Calculated properties

orthorhombic WNi₂ (Immm, orthorhombic) by DFT (r2SCAN) → B0 277 GPa
P2Te2O9 (Cc), interstitial H by r2SCAN with HSE06 band edges → zero-phonon line for hole capture in charge state -1 3.21 eV, Franck-Condon shift dFC for capture of a hole by a center of charge -1 1.97 eV, PL peak position for radiative hole capture by the -1 charge state 1.24 eV, emission bandwidth at 300 K for hole capture by a center of charge -1 0.84 eV
zinc-blende InSb, uniaxially strained by +2% along [110] by DFT-LDA → V/N 34.0 Å³ per atom [experimental value: unstrained InSb (F-43m): volume = 33.85 Å³/atom (diffraction)]
hexagonal SnNb₃S₆ (P6₃/mcm, hexagonal) by r2SCAN with spin–orbit coupling (remark: The undoped crystal's own electrons and holes change the coefficient by 10 μV/K or more up to 10²¹ per cm³ at 300 K, up to 10²¹ at 600 K and up to 10²¹ at 900 K, and the second set's often at heavier doping and lower temperature too. Those values hang on the overlap, and on giving electrons and holes the same relaxation time. r2SCAN can close a real gap. HSE06 gives these bands no gap) → a-axis Seebeck coefficient αa (undoped, T = 300 K) 13 μV K⁻¹, a-axis Seebeck coefficient αa (undoped, T = 600 K) 26 μV K⁻¹, a-axis Seebeck coefficient αa (undoped, T = 900 K) 36 μV K⁻¹, Seebeck coefficient Sc of the undoped material at 300 K 63 μV K⁻¹, Seebeck coefficient Sc of the undoped material at 600 K 120 μV K⁻¹, Seebeck coefficient Sc of the undoped material at 900 K 161 μV K⁻¹
hexagonal La₈IrGa₃ (P6₃mc, hexagonal) by DFT (r2SCAN) → computed band gap 0.00 eV
trigonal AlSnAsO₆ (P3̄1c, trigonal) by DFT (r2SCAN) → magnitude of CQ(O) 7.16 MHz, highest nuclear quadrupole resonance frequency of oxygen 1.90 MHz
double perovskite Cs2NaFeCl6 (Fm-3m) by r2SCAN+U+rVV10 → one-dimensional rms displacement of Cs atoms at 298 K 0.143 Å, one-dimensional rms displacement of Na atoms at 298 K 0.132 Å, one-dimensional rms displacement of Fe atoms at 298 K 0.107 Å, one-dimensional rms displacement of Cl atoms at 298 K 0.142 Å
L21 Pd₂ZrIn by DFT (r2SCAN) → bare conduction-electron plasma energy Ep 4.37 eV, energy of the lowest plasmon mode 12.41 eV, solar absorptance of an opaque sample 46 %, luminous transmittance T_lum for a 10 nm thin film 37 %, average interband contribution to Im(ε) in the 800–2500 nm range 31
MgGaF5 (C2221), interstitial Mg by hybrid DFT (HSE06) (remark: further charges may be stable) → trap level Et − Ev (2+/+) 6.88 eV, trap depth Ec − Et (2+/+) 1.45 eV
TaMoN/BeTe(001) interface by DFT (r2SCAN) → energy per unit interface area 0.24 J/m²
monoclinic ZrO₂ (P2₁/c, monoclinic), defect pair of niobium replacing zirconium and germanium replacing zirconium by hybrid DFT (HSE06) → pairing energy for Ge_Zr⁺ + Nb_Zr⁺ ⇌ (Ge_Zr–Nb_Zr)²⁺ (energy cost of separating the pair) 0.00 eV, pairing energy for Ge_Zr⁰ + Nb_Zr⁺ ⇌ (Ge_Zr–Nb_Zr)⁺ (energy cost of separating the pair) 0.24 eV, pairing energy for Ge_Zr²⁻ + Nb_Zr⁺ ⇌ (Ge_Zr–Nb_Zr)⁻ (energy cost of separating the pair) 0.50 eV, pairing energy for Ge_Zr²⁻ + Nb_Zr⁰ ⇌ (Ge_Zr–Nb_Zr)²⁻ (energy cost of separating the pair) 0.12 eV, pairing energy for Ge_Zr²⁻ + Nb_Zr⁻ ⇌ (Ge_Zr–Nb_Zr)³⁻ (energy cost of separating the pair) -0.19 eV
K3ErSi3O8(OH)2 (Pnma), Ba on K's site, site 4c at 0.13 0.25 0.08 by r2SCAN with HSE06 band edges (remark: 4f levels left out) → trap level Et − Ev (+/0) 6.44 eV, trap depth Ec − Et (+/0) 0.09 eV